With BEEF-vdW, we obtain for Si at the Ge position (Si_Ge) in HfCoGe in P4/nmm, No. 129 (1 in 8) an electronic DOS in a window of about ±0.4 eV centered on the Fermi energy of 0.716 states/eV per atom.
Calculations on Ba2AgAu3In4 in P-4m2, No. 115 with r²SCAN yield an interband ε2 at 0.5 eV of 64, an interband ε2 at 0.75 eV of 31, an interband ε2 at 1 eV of 28, an interband ε2 at 1.25 eV of 27, an interband ε2 at 1.5 eV of 26 and an interband ε2 at 2 eV of 15.
Calculations on CsErCdTe3 in Cmcm, No. 63 with r²SCAN yield a CBM shift per unit temperature at 300 K excluding lattice expansion of -0.19 meV/K, a zero-point renormalization of the conduction band minimum at fixed lattice parameters of -37 meV and a phonon-induced CBM shift at T = 300 K in a fixed cell of -81 meV.
With r2SCAN+rVV10 with HSE06 band edges, we obtain for Sn on As's site in CaAs in P-62m (site 4h at 1/3 2/3 0.22, in the growth that favours it most) (remark: further charges may be stable) a formation energy ΔEf with the Fermi level at the center of the bandgap of 1.67 eV.
Experimentally, Bi2O2Se (I4/mmm) has an electronic permittivity of 13.3 (single crystal, in the basal plane, infrared reflectivity fit). With r²SCAN, we obtain for Bi2O2Se in I4/mmm a frequency of the most intense Raman mode of 64 cm-1, a % of total integrated Raman intensity in the dominant peak of 73, a Raman scattering efficiency of the most intense mode of 7300 ×10⁻⁹ per cm per sr, a total Raman scattering efficiency of 10000 ×10⁻⁹ per cm per sr and a ⟨ε∞⟩ of 10.96.
Calculations on interstitial Ta in T-YTaO4 in I41/a with r2SCAN with HSE06 band edges (remark: further charges may be stable) yield a (5+/4+) CTL above the VBM of 2.78 eV, a (5+/4+) CTL below the CBM of 3.27 eV, a (4+/3+) CTL above the VBM of 3.07 eV, a (4+/3+) CTL below the CBM of 2.99 eV, a (3+/+) CTL above the VBM of 3.81 eV and a (3+/+) CTL below the CBM of 2.24 eV.
With r²SCAN, we obtain for PtAl3 in Cmcm, No. 63 a volume of 14.9 Å3/atom.
Calculations on TaIr3Ga2 in P4/mmm with r²SCAN yield a number of electrons in occupied 5d states per Ta atom of 3.9, a normalized first moment of the occupied Ta 5d projected density of states about EF of -3.00 eV, a number of electrons in occupied 5d states per Ir atom of 8.0, a normalized first moment of the occupied Ir 5d projected density of states about EF of -3.41 eV, a number of electrons in occupied 4s states per Ga atom of 1.0 and a normalized first moment of the occupied Ga 4s projected density of states about EF of -8.55 eV.